DFT results

## IrCdNaH6 in F-43m
DFT (LDA) results
remark: without LO-TO splitting
highest Γ-point phonon frequency: 2096 cm-1

## ordered SnS0.8Te0.2 in C2/m
PET-OMAD-S (machine-learned potential) results
remark: without LO-TO splitting
highest Γ-point phonon frequency: 214 cm-1

## ordered Sn0.25Si0.75 in Pmn21
DFT (PBEsol) results
remark: without LO-TO splitting
highest Γ-point phonon frequency: 480 cm-1

## PbGe2SSeTe in I4mm, on the lattice of Sn2PbSSeTe
DFT (PBEsol) results
remark: without LO-TO splitting
highest Γ-point phonon frequency: 244 cm-1

## wurtzite-stannite SnHgAg2S4
r2SCAN+rVV10 results
remark: without LO-TO splitting
highest Γ-point phonon frequency: 349 cm-1

## BaScSiF in P4/nmm
DFT (r2SCAN) results
remark: without LO-TO splitting
highest Γ-point phonon frequency: 318 cm-1

## ZnS (zinc monosulfide) in P3m1
DFT (PBEsol) results
remark: without LO-TO splitting
highest Γ-point phonon frequency: 339 cm-1
lab value: ZnS (F-43m): highest zone-centre phonon = 276.9 cm⁻¹ (inelastic neutron scattering at room temperature)

## CuLaO2 in P63/mmc
DFT (r2SCAN) results
remark: without LO-TO splitting
highest Γ-point phonon frequency: 709 cm-1
lab value: CuLaO2 (3-layer polytype, R-3m): highest zone-centre phonon = 652 cm⁻¹ (powder, Raman)

## In3Li in I4/mmm
DFT (PBEsol) results
remark: without LO-TO splitting
highest Γ-point phonon frequency: 229 cm-1

## Lu2S3 (lutetium sesquisulfide) in C2/c
DFT (r2SCAN) results
remark: without LO-TO splitting
highest Γ-point phonon frequency: 334 cm-1
lab value: Lu2S3 (R-3c): highest zone-centre phonon = 312 cm⁻¹ (doped, highest Raman peak)

## PdTe2 (palladium ditelluride) in P-3m1
DFT (LDA) results
remark: without LO-TO splitting
highest Γ-point phonon frequency: 190 cm-1

## Hg2Zn2SSe3 in P3m1
Stillinger-Weber (force field) results
remark: without LO-TO splitting
highest Γ-point phonon frequency: 406 cm-1

## Mo2W2S7Se in P3m1, +1.5% biaxial strain in the (0001) plane
HSE06+D3(BJ) results
remark: without LO-TO splitting
highest Γ-point phonon frequency: 495 cm-1

## CeNbO4 in C2/c
r2SCAN+U results
remark: without LO-TO splitting
highest Γ-point phonon frequency: 798 cm-1
lab value: highest zone-centre phonon = 801.3 cm⁻¹ (polycrystal, Raman)

## Hg3MgS2Se2 in R3m
SevenNet-l3i5 (machine-learned potential) results
remark: without LO-TO splitting
highest Γ-point phonon frequency: 276 cm-1

## InYS3 in Cmc21, on the lattice of ScInS3
rVV10 results
remark: without LO-TO splitting
highest Γ-point phonon frequency: 372 cm-1